Calculated properties

compound & symmetry & system & method & remark & volume per atom [Å^3/atom] & observed \\
\hline
sodium nitride (Na3N) & R-3m & - & r²SCAN & - & 29.8 & Na3N (Pm-3m): volume 26.37 Å³/atom (293 K, diffraction) \\
bismuth trioxide (Bi2O3) & Iba2 & - & r2SCAN+rVV10 & - & 17.0 & Bi2O3 (P-421c): volume 16.88 Å³/atom (diffraction) \\
CrB-type ZrNi & - & - & EAM (force field) & doubtful: it relaxed to a cell whose proportions differ from the given one's by over 8% & 15.8 & volume 16.65 Å³/atom (diffraction) \\
cesium hexafluoroniobate (CsNbF6) & R-3 & - & r2SCAN+rVV10 & - & 17.1 & volume 18.22 Å³/atom (diffraction) \\
LuOCl & P4/nmm & - & r2SCAN+rVV10 & - & 15.8 & - \\
wurtzite aluminum nitride & - & 20 GPa & AM05 & - & 9.7 & AlN (P63mc) at ambient pressure: volume 10.43 Å³/atom (diffraction) \\
zinc-blende gallium(III) phosphide & F-43m & under biaxial strain of -1% in the (001) plane & LDA & - & 19.6 & unstrained GaP (F-43m): volume 20.24 Å³/atom (diffraction) \\
ThWN3 & Pm-3m & - & r2SCAN+rVV10 & - & 12.5 & - \\
La3GaN & Imma & - & r²SCAN & - & 26.0 & - \\
LiMn2SnSe4 & I-42m & - & PBE & - & 26.2 & - \\
Hf3N & P63/mmc & - & r²SCAN & - & 17.2 & - \\
Pt7Sb & Fm-3m & - & PBE & - & 16.2 & - \\
hexagonal cadmium telluride & - & - & Stillinger-Weber (force field) & - & 34.4 & CdTe (F-43m): volume 34.01 Å³/atom (diffraction) \\
KTaO3 & Pm-3m & at 2 GPa & PBEsol & - & 12.6 & KTaO3 (Pm-3m) at ambient pressure: volume 12.69 Å³/atom (298 K, diffraction) \\
2H-silver indium oxide & - & - & PBEsol & - & 14.7 & AgInO2 (R-3m): volume 14.63 Å³/atom (diffraction) \\
Pr2MgGe2 & P4/mbm & - & r²SCAN & - & 25.0 & volume 24.42 Å³/atom (diffraction) \\
zircon-type lutetium orthovanadate & I41/amd & - & PBEsol & - & 12.7 & volume 12.80 Å³/atom (298 K, diffraction) \\
TiTaO4 & I-4m2 & - & r²SCAN & - & 12.5 & - \\
rock-salt ScP & Fm-3m & at 8 GPa & PBE & - & 17.5 & ScP (Fm-3m) at ambient pressure: volume 18.74 Å³/atom (diffraction) \\
lead hafnate (PbHfO3) & P4mm & - & r²SCAN & - & 14.3 & PbHfO3 (Pbam): volume 14.10 Å³/atom (100 K, diffraction) \\
Fe3Al4Sn6 & P63/mmc & - & PBE & - & 18.8 & - \\
antiperovskite trisodium oxybromide & - & - & r2SCAN+rVV10 & - & 18.4 & - \\
Ba4HgZnAs4 & I222 & - & r2SCAN+rVV10 & - & 31.5 & - \\
Na3Ru2P2 & I4/mmm & - & r²SCAN & - & 21.1 & - \\